compound; space group; case; observed; theory; remark; highest optical phonon frequency at Γ [cm^-1]
tetragonal SnGe4SeTe4; I4/mmm; -; -; PET-MAD-S 1.6 (machine-learned potential); without LO-TO splitting; 138
trigonal In3AlAs2Sb2; P3m1; -; -; DFT-r2SCAN; without LO-TO splitting; 339
monoclinic MgGa2I8; C2/m; -; -; r2SCAN+rVV10; without LO-TO splitting; 250
monoclinic Sc4GeO8; C2/m; -; -; DFT-PBEsol; without LO-TO splitting; 700
orthorhombic Tl2SCl6; Immm; -; -; PET-MAD-S 1.6 (machine-learned potential); without LO-TO splitting; 356
tetragonal In2Ga2AsSb3; P-4m2; at the lattice parameters of In2Al2AsSb3; -; DFT-PBEsol; without LO-TO splitting; 213
tetragonal LiCuInAlTe4; I-4; uniaxial strain ∥ [110]: +3%; -; DFT-r2SCAN; without LO-TO splitting; 341
tetragonal CoCu3; I4/mmm; -; -; DFT-r2SCAN; without LO-TO splitting; 265
rhombohedral SnCd4Se4Te; R3m; -; -; r2SCAN+rVV10; without LO-TO splitting; 170
monoclinic BaCa4Te5; C2/m; under biaxial strain of -4.5% in the (001) plane, other dimensions fixed; -; DFT-r2SCAN; without LO-TO splitting; 226
trigonal CdZn5S4Se2; P3m1; at the lattice parameters of MgZn5S4Se2; -; DFT-r2SCAN; without LO-TO splitting; 344
trigonal NaSrRhF6; P312; -; -; PET-MAD-S 1.6 (machine-learned potential); without LO-TO splitting; 524
SrS2; Immm; on the lattice of BaS2; SrS2 (C2/c): highest zone-centre phonon 474 cm⁻¹ (nanostructure, Raman); DFT-PBEsol; without LO-TO splitting; 450
monoclinic barium indate (Ba2In2O5); C2/c; -; -; DFT-r2SCAN; "has imaginary modes; without LO-TO splitting"; 655
hexagonal AuZn5; P-62m; pressurized to 10 GPa; -; PET-OMAD-S (machine-learned potential); without LO-TO splitting; 247
Hf2PdSi2; Immm; at 4.5 GPa; -; PET-OMat-S (machine-learned potential); without LO-TO splitting; 455